crystal  symmetry  system  method  remark  result  expt.
tetragonal RhPt2Zn4  #139  -  DFT (PBEsol)  -  electron-phonon resistivity at 300 K 8.4 μΩ cm  -
tetragonal RaZn2P2  #139  -  DFT (r2SCAN)  -  principal component of the electric field gradient at the phosphorus site -0.79 ×10²¹ V/m²; EFG asymmetry (P) 0.00  -
tetragonal Ag2ZnGeTe4  #82  -  r2SCAN+rVV10  -  formation energy relative to the convex hull 0.0 meV/atom; E_coh per atom 2.94 eV per atom; mass density 5.99 g/cm^3; ΔEf with SOC -0.177 eV per atom  -
ZnSnSb2 (110) on top of YNiSb (110)  -  -  r2SCAN+rVV10  -  ideal work of separation 1.84 J m⁻²; minimum interfacial distance 2.62 Å; interface dipole (ID) 0.69 eV  -
Au4Ga3  I4/mmm  -  DFT (r2SCAN)  -  mass density 13.6 g/cm^3  -
diamond-cubic Ge  -  complex formed by the H interstitial and the H interstitial (H(i)–H(i))  hybrid DFT (HSE06)  -  binding energy Eb (EF at the VBM, positive means attraction) 1.26 eV; binding energy Eb (EF at midgap, positive means attraction) 2.01 eV; binding energy Eb (EF at the CBM, positive means attraction) 1.55 eV; binding energy Eb (neutral pair from neutral constituents, positive means attraction) 2.59 eV  -
tetragonal Ga(NO2)(NO3)4 (211) surface  #82  -  r2SCAN+rVV10  may be polar  surface energy 0.24 J m⁻²  -
monoclinic Y2Ni6Ga  #12  -  DFT (r2SCAN)  -  electron occupation of the 4d subshell per yttrium atom 2.3; EF-referenced center of mass of the occupied Y 4d partial DOS -2.61 eV; electron occupation of the 3d subshell per nickel atom 8.9; EF-referenced center of mass of the occupied Ni 3d partial DOS -1.85 eV; electron occupation of the 4s subshell per gallium atom 1.2; EF-referenced center of mass of the occupied Ga 4s partial DOS -7.43 eV  -
P63mc AlN(10-10) on P4/mmm K2PtCl4(111)  -  -  r2SCAN+rVV10 with HSE06 band edges  -  valence band offset ΔEv (positive if lower in K2PtCl4) -0.44 eV; conduction band offset ΔEc (positive if lower in K2PtCl4) 2.13 eV  -
brownmillerite Ba2In2O5  -  +1% (001) biaxial strain, out-of-plane dimension fixed  hybrid DFT (HSE06)  -  calculated minimum direct band gap 2.129 eV  Ba2In2O5 (Ima2): optical gap 2.94 eV (at an unstated temperature, by diffuse reflectance spectroscopy, on a polycrystal)
SrSe (100)/Sc2O3 (100)  -  -  r2SCAN+rVV10 with HSE06 band edges  -  valence band offset ΔEv (positive if lower in Sc2O3) 2.45 eV; conduction band offset ΔEc (positive if lower in Sc2O3) -0.30 eV  -
tetragonal AgAuF4 (100) surface  #140  terminated by 2 F over AgAu  DFT (r2SCAN)  -  surface energy 0.25 J m⁻²  -